{"formula": "Sc4IrZn2Ga", "sg": "R-3m", "xc": "r2SCAN", "ΔEf [eV atom⁻¹]": -0.69}
{"formula": "orthorhombic BaAgS2", "sg": "Cmcm", "xc": "PET-MAD-S 1.6 (machine-learned potential)", "ΔEf [eV atom⁻¹]": -1.24}
{"formula": "green phase BaGd2CuO5", "xc": "r2SCAN", "electron effective mass [mₑ]": 12.00}
{"formula": "triclinic C16H12N2OS", "sg": "P-1", "xc": "r2SCAN+rVV10", "average Bader charge of C [e]": 0.16, "average Bader charge of H [e]": 0.08, "average Bader charge of O [e]": -1.25, "average Bader charge of N [e]": -1.28, "average Bader charge of S [e]": 0.19}
{"formula": "LaCeSe2F2", "sg": "P4mm", "xc": "r2SCAN", "in-plane electron effective mass m*ab [mₑ]": 0.46, "electron effective mass along c [mₑ]": 1.4}
{"formula": "(10-10)-oriented trigonal CaZn7O8 surface", "sg": "P3m1", "case": "top layer CaZnO2, then Zn2O2, from the bulk band edges", "xc": "HSE06", "CBM depth below vacuum [eV]": 2.20}
{"formula": "cubic K2GdIrO6", "sg": "Fm-3m", "xc": "r2SCAN", "magnitude of the Gd spin magnetic moment with spin-orbit coupling [Bohr magnetons]": 6.78, "magnitude of the Ir spin magnetic moment with spin-orbit coupling [Bohr magnetons]": 0.59, "total spin mag. moment incl. SO coupling [μB per formula unit]": 5.34}
{"formula": "orthorhombic SrAl2S4", "sg": "Fddd", "xc": "r2SCAN", "electron effective mass [mₑ]": 0.77}
{"formula": "monoclinic Mn3Au5", "sg": "C2/m", "xc": "r2SCAN", "Mn 3d partial density of states at the Fermi level per eV per Mn atom": 0.26, "Au 5d partial density of states at the Fermi level per eV per Au atom": 0.071}
{"formula": "tetragonal TiNbMnRh", "sg": "P4mm", "xc": "r2SCAN", "reflectance at 450 nm [%]": 54, "reflectance at 550 nm [%]": 57, "reflectance at 633 nm [%]": 61, "reflectance at 650 nm [%]": 61}
{"formula": "cubic gallium phosphide (110)/cubic zinc sulfide (110) junction", "xc": "r2SCAN+rVV10 with HSE06 band edges", "valence band offset of GaP with respect to ZnS [eV]": 1.13, "observed": "the interface of ZnS with GaP: valence band offset 0.83 eV (GaP's edge is the higher)"}
{"formula": "monoclinic K2Ca2USe6", "sg": "C2/m", "xc": "r2SCAN+rVV10 shifted to the HSE06 gap", "index of refraction at 589 nm almost perpendicular to the ab-plane": 2.37, "refractive index at 589 nm in a direction 7° from the a axis": 2.61, "refractive index at 589 nm for light polarized along b": 2.66}
{"formula": "NaNbO(SeO3)2", "sg": "Cmc21", "xc": "r2SCAN+rVV10", "B/G": 1.20, "longitudinal elastic wave velocity (vl) [km s⁻¹]": 4.49, "transverse acoustic velocity [km s⁻¹]": 2.82, "mean acoustic wave velocity [km s⁻¹]": 3.11, "θ_Debye [K]": 386, "minimum lattice contribution to the thermal conductivity [W/m-K]": 0.98}
{"formula": "monoclinic AuTlBr4", "sg": "C2/m", "case": "-0.75% biaxial strain in the (010) plane", "xc": "r2SCAN+rVV10", "E_strained − E_unstrained [meV per atom]": 0.404, "average in-plane stress (tensile positive) [GPa]": -0.269}
{"formula": "low-temperature argyrodite Ag8SnSe6", "xc": "r2SCAN shifted to the HSE06 gap", "computed absorption onset energy minus bandgap [eV]": 0.12, "optical absorption edge at 10 μm⁻¹ (direct transitions only) [eV]": 2.45, "absorption coefficient at 589 nm from direct transitions [per μm]": 6.9, "ideal solar cell efficiency for a 0.5 μm thick absorber with direct absorption only [%]": 25.0}
{"formula": "orthorhombic CdCr2SeS3", "sg": "Imm2", "case": "double counting: following, kelvin: 600", "xc": "r2SCAN+DMFT at 600 K", "DMFT magnetic-ion character of the band-edge states (lesser of the two edge values, 0 if there is no gap or a broad band defines it) [%]": 56}
{"formula": "InN", "sg": "P-6m2", "xc": "r2SCAN+rVV10", "ΔEf [eV atom⁻¹]": 0.40, "observed": "InN (P63mc): formation enthalpy -4.8 kcal/mol, or -0.104 eV/atom (298 K)"}
{"formula": "monoclinic SrY2PtO6", "sg": "P21/c", "xc": "r2SCAN shifted to the HSE06 gap", "refractive index n for 589 nm light polarised normal to (001)": 2.11, "index of refraction along a at a wavelength of 589 nm": 2.13, "refractive index at 589 nm for light polarized along b": 2.14}
{"formula": "orthorhombic La2Ni3", "sg": "Cmce", "case": "+1% uniaxial strain along [001]", "xc": "r2SCAN", "cell volume per atom [Å³ per atom]": 18.9, "observed": "unstrained La2Ni3 (Cmce): volume 19.68 Å³/atom (diffraction)"}
{"formula": "cubic RhPSe", "sg": "P213", "case": "at 10 GPa", "xc": "HSE06", "cell volume per atom [Å³ per atom]": 15.3}
{"formula": "orthorhombic RbPa2Se5", "sg": "Immm", "xc": "HSE06", "highest Pa on-site moment magnitude within atom-centered spheres [Bohr magnetons]": 0.52}
{"formula": "Rh(001) on TiAl-ended Ti3AlC(111) (antiperovskite structure)", "xc": "r2SCAN+rVV10", "remark": "this method failed its lab check", "work of separation [J m-2]": 6.20, "adhesion energy Wad (capped at twice the metal's surface energy) [J m-2]": 6.15, "contact angle [°]": 0}
{"formula": "trigonal MgSc2SnO6", "sg": "P-3m1", "xc": "GW (G0W0 from HSE06)", "computed E_gap [eV]": 2.93}
{"formula": "tetragonal Pd5SnSe", "sg": "P4/mmm", "xc": "r2SCAN", "absorptive part of the interband relative permittivity at 0.5 eV": 38, "absorptive part of the interband relative permittivity at 0.75 eV": 26, "absorptive part of the interband relative permittivity at 1 eV": 34, "absorptive part of the interband relative permittivity at 1.25 eV": 27, "absorptive part of the interband relative permittivity at 1.5 eV": 30, "absorptive part of the interband relative permittivity at 2 eV": 18}